r²SCAN gives SrCu₂Pb₂ in P4/nmm, No. 129 a density of 8.77 g/cm³, an energy above competing phases of 116 meV/atom, a cohesive energy of 3.25 eV/atom and a states at Fermi level of 0.41 per eV per atom.

r²SCAN gives Mn₂Ni₃Si₃ in P6₃/mcm, No. 193 a density of 5.95 g/cm³, an energy above competing phases of 219 meV/atom, a cohesive energy of 4.60 eV/atom and a states at Fermi level of 0.38 per eV per atom.

PBE+D3 predicts that Sn₂SiGeO₈ in I4̄, No. 82 (remark: doubtful) has a hole mass (harmonic mean over directions) of 0.824 m_e.

LDA predicts that D022 NbPd₃ has a volume of 14.6 Å³ per atom. In the lab, NbPd3 (I4/mmm) shows a volume of 15.01 Å³/atom (diffraction).

r²SCAN+rVV10 predicts that lead tetrafluoroberyllate in I4̄, No. 82 has a net magnetic moment of 0.00 μB per atom.

r²SCAN predicts that TlPbLaSe6 in I422 has a formation energy of -0.84 eV per atom.

HSE gives RbLaHf₂O₆ in Pmc2₁, No. 26 a calculated least direct gap of 5.40 eV.

r²SCAN+D4 predicts that alpha-platinum(IV) oxide in P6₃mc, No. 186 has an exfoliation energy of 23.8 meV/Å².

r²SCAN predicts that SrCu₂O₂ in I4₁/amd, No. 141 has a net magnetic moment of 0.00 μB per atom.

r²SCAN gives VTaN₂ in Imm2, No. 44 (remark: doubtful) a density of states within about 0.2 eV of the Fermi level of 0.066 states/eV per atom.

GGA-PBEsol predicts that SrMg₂As₂ in P3̄m1, No. 164 has a lowest optical phonon at the zone centre (negative if imaginary) of 106.4 cm⁻¹, a mean lattice thermal conductivity at 300 K of 7.359 W/(m K), a lattice thermal conductivity across the c axis at 300 K of 7.476 W/(m K), a lattice thermal conductivity along the c axis at 300 K of 7.124 W/(m K) and a mean lattice thermal conductivity at 300 K with a single isotope of each element of 7.442 W/(m K).

r²SCAN gives SiGe in P-3m1 (+1.2% uniaxial strain along [0001]) a lattice constant a of 3.901 Å, a lattice constant c of 6.537 Å, a density of 3.883 g/cm³, a mean distance to the nearest neighbour of 2.403 Å, a shortest distance from Ge to its first shell of neighbours of 2.424 Å and a longest distance from Ge to its first shell of neighbours of 2.433 Å.